With DFT (r2SCAN), we obtain for tetragonal LiVPd2 [No. 139] a max. atomic moment of 2.01 μB, a magnetisation μ_0M of 0.00 T, an absolute DOS spin polarization at E_F of 0.0 % and an energy gain of the FM state over the most stable alternative spin configuration of -24.1 meV per magnetic atom.
With r2SCAN+U, we obtain for monoclinic Ba2BiCoO6 [No. 5] a max. atomic moment of 2.87 μB, a magnetisation μ_0M of 0.00 T and an energy gain of the FM state over the most stable alternative spin configuration of -25 meV per magnetic atom.
With r2SCAN+U, we obtain for tetragonal CoO [No. 136] a max. atomic moment of 2.45 μB, a magnetisation μ_0M of 0.00 T and an energy gain of the FM state over the most stable alternative spin configuration of -52 meV per magnetic atom. When CoO (NaCl type, Fm-3m) is measured, the ordered moment is 3.8 μB (for Co, extrapolated to 0 K).
With hybrid DFT (HSE06), we obtain for CaMnO2 [R-3m] a max. atomic moment of 4.31 μB, a magnetisation μ_0M of 0.00 T and an energy gain of the FM state over the most stable alternative spin configuration of -17 meV per magnetic atom.
Calculations on Mn2CrVO8 [Immm] with r2SCAN+U yield a max. atomic moment of 2.54 μB, a magnetisation μ_0M of 0.00 T and an energy gain of the FM state over the most stable alternative spin configuration of -20 meV per magnetic atom.
With DFT (r2SCAN), we obtain for Ca3MnS4 [R-3m] a max. atomic moment of 4.46 μB, a magnetisation μ_0M of 0.00 T and an energy gain of the FM state over the most stable alternative spin configuration of -3 meV per magnetic atom.
With r2SCAN+U, we obtain for rhombohedral Tl2NiMnO6 [No. 146] a max. atomic moment of 2.77 μB, a magnetisation μ_0M of 0.52 T and an energy gain of the FM state over the most stable alternative spin configuration of 16 meV per magnetic atom.
With DFT (r2SCAN), we obtain for orthorhombic Rb2AuSn [No. 63] a max. atomic moment of 0.14 μB, a magnetisation μ_0M of 0.06 T and an absolute DOS spin polarization at E_F of 13 %.
Calculations on UN [R-3m] with DFT (r2SCAN) yield a max. atomic moment of 1.55 μB, a magnetisation μ_0M of 0.00 T, an absolute DOS spin polarization at E_F of 0.0 % and an energy gain of the FM state over the most stable alternative spin configuration of -16 meV per magnetic atom. Experiment gives UN (NaCl type, Fm-3m) an ordered moment of 0.75 μB (for U, extrapolated to 0 K, neutron diffraction).
With DFT (r2SCAN), we obtain for BaFe2N2 [I4/mmm] a max. atomic moment of 2.61 μB, a magnetisation μ_0M of 0.00 T, an absolute DOS spin polarization at E_F of 0.0 % and an energy gain of the FM state over the most stable alternative spin configuration of -390 meV per magnetic atom.
With r2SCAN+U, we obtain for rhombohedral Fe3Al3Cr2O12 [No. 148] a max. atomic moment of 3.93 μB, a magnetisation μ_0M of 0.56 T and an energy gain of the FM state over the most stable alternative spin configuration of -85 meV per magnetic atom.
With DFT (r2SCAN), we obtain for orthorhombic SrTcO3 a max. atomic moment of 1.50 μB, a magnetisation μ_0M of 0.00 T and an energy gain of the FM state over the most stable alternative spin configuration of -348.6 meV per magnetic atom. In the lab, it shows an ordered moment of 1.9 μB (perovskite, powder, for Tc, earlier experiment).
Calculations on tetragonal Ni2PdAgN [No. 123] with DFT (r2SCAN) yield a max. atomic moment of 0.57 μB, a magnetisation μ_0M of 0.26 T, an absolute DOS spin polarization at E_F of 44 % and an energy gain of the FM state over the most stable alternative spin configuration of 17.5 meV per magnetic atom.
Calculations on triclinic Ni9O10 [No. 2] with r2SCAN+U yield a max. atomic moment of 1.66 μB, a magnetisation μ_0M of 0.00 T and an energy gain of the FM state over the most stable alternative spin configuration of -71 meV per magnetic atom.
With r2SCAN+U, we obtain for monoclinic ScWO4 [No. 14] a max. atomic moment of 0.38 μB, a magnetisation μ_0M of 0.00 T and an energy gain of the FM state over the most stable alternative spin configuration of -25 meV per magnetic atom.
With r2SCAN+U, we obtain for MnFeF6 [C2/c] a max. atomic moment of 4.07 μB and a magnetisation μ_0M of 0.00 T.
With DFT (r2SCAN), we obtain for cubic Eu4Pd7Ge6 [No. 229] a max. atomic moment of 6.72 μB, a magnetisation μ_0M of 0.00 T, an absolute DOS spin polarization at E_F of 0.0 % and an energy gain of the FM state over the most stable alternative spin configuration of -4 meV per magnetic atom.
Calculations on LiRuO3 [R3c] with hybrid DFT (HSE06) yield a max. atomic moment of 1.44 μB, a magnetisation μ_0M of 0.00 T and an energy gain of the FM state over the most stable alternative spin configuration of -139 meV per magnetic atom.
Calculations on hexagonal V3Ni3BeSi2 [No. 189] with DFT (r2SCAN) yield a max. atomic moment of 1.03 μB, a magnetisation μ_0M of 0.12 T, an absolute DOS spin polarization at E_F of 36 % and an energy gain of the FM state over the most stable alternative spin configuration of -24 meV per magnetic atom.
With r2SCAN+rVV10, we obtain for monoclinic LaVOSe2 [No. 12] a max. atomic moment of 1.85 μB, a magnetisation μ_0M of 0.00 T and an energy gain of the FM state over the most stable alternative spin configuration of -63 meV per magnetic atom.
Calculations on trigonal CoPO4 [No. 152] with DFT (r2SCAN) yield a max. atomic moment of 2.84 μB, a magnetisation μ_0M of 0.00 T and an energy gain of the FM state over the most stable alternative spin configuration of -13 meV per magnetic atom. When CoPO4 (Pnma) is measured, the ordered moment is 3.1 μB (for Co, neutron powder diffraction).
With r2SCAN+rVV10, we obtain for tetragonal K2CrF6 [No. 139] (remark: the magnetic order is undecided) a max. atomic moment of 1.59 μB, a magnetisation μ_0M of 0.00 T and an energy gain of the FM state over the most stable alternative spin configuration of 0.0 meV per magnetic atom.
Calculations on orthorhombic VPdSi [No. 62] with DFT (r2SCAN) yield a max. atomic moment of 1.90 μB, a magnetisation μ_0M of 0.00 T, an absolute DOS spin polarization at E_F of 0.0 % and an energy gain of the FM state over the most stable alternative spin configuration of -139 meV per magnetic atom.
Calculations on trigonal Li2CrO2F [No. 164] with r2SCAN+U yield a max. atomic moment of 2.41 μB, a magnetisation μ_0M of 0.00 T and an energy gain of the FM state over the most stable alternative spin configuration of -53 meV per magnetic atom.
Calculations on rhombohedral CaPaP2 [No. 166] with DFT (r2SCAN) yield a max. atomic moment of 0.48 μB, a magnetisation μ_0M of 0.00 T, an absolute DOS spin polarization at E_F of 0.0 % and an energy gain of the FM state over the most stable alternative spin configuration of -9 meV per magnetic atom.
With r2SCAN+U, we obtain for BaNiAc2O5 [Immm] a max. atomic moment of 1.63 μB, a magnetisation μ_0M of 0.00 T and an energy gain of the FM state over the most stable alternative spin configuration of -48 meV per magnetic atom.
With r2SCAN+U, we obtain for Na3Ni2AlO6 [C2/m] a max. atomic moment of 0.99 μB and an energy gain of the FM state over the most stable alternative spin configuration of -3 meV per magnetic atom.
With r2SCAN+U, we obtain for monoclinic SrCo4O8 [No. 12] a max. atomic moment of 1.03 μB, a magnetisation μ_0M of 0.00 T and an energy gain of the FM state over the most stable alternative spin configuration of -20 meV per magnetic atom.
Calculations on orthorhombic CrWN2 [No. 63] with DFT (r2SCAN) yield a max. atomic moment of 2.85 μB, a magnetisation μ_0M of 0.00 T, an absolute DOS spin polarization at E_F of 0.0 % and an energy gain of the FM state over the most stable alternative spin configuration of -336 meV per magnetic atom.
With r2SCAN+U, we obtain for orthorhombic CoU2O6 [No. 71] a max. atomic moment of 2.68 μB, a magnetisation μ_0M of 0.00 T and an energy gain of the FM state over the most stable alternative spin configuration of -6 meV per magnetic atom.
Calculations on monoclinic LiGd2TaO6 [No. 14] with DFT (PBE) yield a max. atomic moment of 6.78 μB, a magnetisation μ_0M of 0.00 T and an energy gain of the FM state over the most stable alternative spin configuration of -3 meV per magnetic atom.
Calculations on NiIr3Be2 [Cmcm] with DFT (r2SCAN) yield a max. atomic moment of 0.70 μB, a magnetisation μ_0M of 0.00 T, an absolute DOS spin polarization at E_F of 0.0 % and an energy gain of the FM state over the most stable alternative spin configuration of -11 meV per magnetic atom.